L21 AlNbNi2, (110) surface plane, no spin by r2SCAN => surface energy 2.09 J/m2
α-LiH2N (I-4), neutral Li vacancy (13-fold site), 32-atom cell by PBEsol => mean outward shift of the defect site's first shell of neighbours -0.022 Å, largest shift of a host atom 0.544 Å
HfRb2Ge3O9 (P6_3/m) by r2SCAN => volume 15.9 Å³/atom
SrB2S4 (I422) by r2SCAN => formation energy -1.10 eV/atom
MgRh2B2 (C2/c) by r2SCAN => magnetic moment 0.00 μB/atom
TiHfCd2O6 (I4/m) by PBE => calculated smallest direct gap 1.455 eV
BaAg2SiTe4 (I222) by r2SCAN => magnetic moment 0.00 μB/atom
BeO (P4_2/mnm) by PBEsol => shear modulus (Hill average) 128.4 GPa, Young's modulus (Hill average) 318.6 GPa, energy relative to the wurtzite structure 19.12 meV/atom, Poisson's ratio (Hill average) 0.240, longitudinal speed of sound in a polycrystal 11.38 km/s [measured: BeO (P63mc): Young's modulus 300 GPa (ceramic of density 2.80), Poisson's ratio 0.201 (isotropic average of measured elastic constants); BeO (bromellite, P63mc): shear modulus 162 GPa (298 K); BeO (wurtzite, P63mc): longitudinal speed of sound 12.391 km/s (298 K, Hill average of single-crystal elastic constants, ultrasonic pulse)]
antifluorite Na2Te, (111) surface plane, 8.2 Å film by MACE-MPA-0 (machine-learned potential) => surface energy 0.21 J/m2
YGeB (I41md) by r2SCAN => density 6.04 g/cm³, energy above competing phases 249 meV/atom, cohesive energy 5.26 eV/atom, states at Fermi level 0.14 per eV per atom
Mg2SrN2 (P-3m1), +0.8% biaxial strain in the (0001) plane by PBEsol => lattice constant a 3.634 Å, lattice constant c 6.290 Å, density 3.791 g/cm³, mean distance to the nearest neighbour 2.285 Å, shortest distance from Mg to its first shell of neighbours 2.173 Å, longest distance from Mg to its first shell of neighbours 2.228 Å [measured: unstrained Mg2SrN2 (P-3m1): a = 3.622, c = 6.359 Å]
TiOCl2 (Imm2) by HSE06 => calculated least direct gap 3.44 eV